RuTcI₄Cl₂ (#12) was studied in r2SCAN+rVV10, where its average volume per atom equals 30.7 Å3/atom.

AlB₃As₄ (#215) was studied in DFT-PBEsol, where its average volume per atom equals 15.9 Å3/atom.

In experiments on ZrP (Fm-3m), the volume is 18.30 Å³/atom (diffraction). hexagonal ZrP (P63/mmc) was studied in DFT-r2SCAN, where its average volume per atom equals 18.7 Å3/atom.

PbAl₂S₄ (#66) was studied in DFT-r2SCAN, where its average volume per atom equals 23.4 Å3/atom.